Simulation summary

compound; symmetry; case; experimental value; method; computed E_gap [eV]
Ti₂TaMoS₈; Imm2, #44; -; -; optPBE-vdW; 0.00
NaFeS₂; C2/m, #12; -; -; hybrid DFT (HSE06); 2.48
SrAgO₂; Cmmm, #65; -; -; DFT (r2SCAN); 0.00
LaPt₄CuGa₂; C2/m, #12; +1.5% biaxial strain in the (001) plane; -; BLYP; 0.00
Mo3WTe8; P-6m2; -; -; DD-PBE0; 1.36
MgZn₃Se₃Te; R3m, #160; (112̄0) facet, 4.1 Å film; -; HISS+SOC; 3.75
CaZnP; C2/m, #12; -; -; BEEF-vdW; 0.81
Ra₂NbF₈; Cm, #8; -; -; hybrid DFT (HSE06); 2.33
Au₂SbTe; P6̄m2, #187; -; -; hybrid DFT (HSE06); 0.00
Ag₂In₂SeS₃; C2, #5; -; -; hybrid DFT (HSE06); 1.35
ScNi₂; Fd3̄m, #227; +1% uniaxial strain along [001]; -; DFT (PBEsol); 0.00
Ga4Al3PAs6; R3m; on the lattice of In4Al3PAs6; -; GW (G₀W₀@r2SCAN); 1.06
RbTlWCl₆; P3̄1c, #163; -; -; hybrid DFT (HSE06); 1.38
YbB₄O₇; Pmn2₁, #31; -; -; hybrid DFT (HSE06); 4.94
LiTlMgF₆; P4₂nm, #102; -; -; hybrid DFT (HSE06); 5.42
Ga₆AlAsSb₆; Imm2, #44; +1% uniaxial strain along [100], other dimensions held; -; SG4; 0.24
marcasite-type RuSb₂; Pnnm, #58; -; band gap = 0.29 eV (marcasite, single crystal, electrical resistivity); DFT (PBEsol); 0.00
KPd₂H; Fd3̄m, #227; -; -; PBEsol0; 1.53
C₈H₁₄O₅; P2₁, #4; -; -; hybrid DFT (HSE06); 6.95
Ce₃TiO₇; Cmcm, #63; -; -; hybrid DFT (HSE06); 0.40
CaRh₂Ge₂; I4/mmm, #139; -; -; DFT (r2SCAN); 0.00
TlCoMnSe₃; P2₁/m, #11; -; -; hybrid DFT (HSE06); 0.52
TlBSe₄; C2/c, #15; -; -; hybrid DFT (HSE06); 1.87
Al2BiSb; I-42d; -; -; hybrid DFT (HSE06); 1.27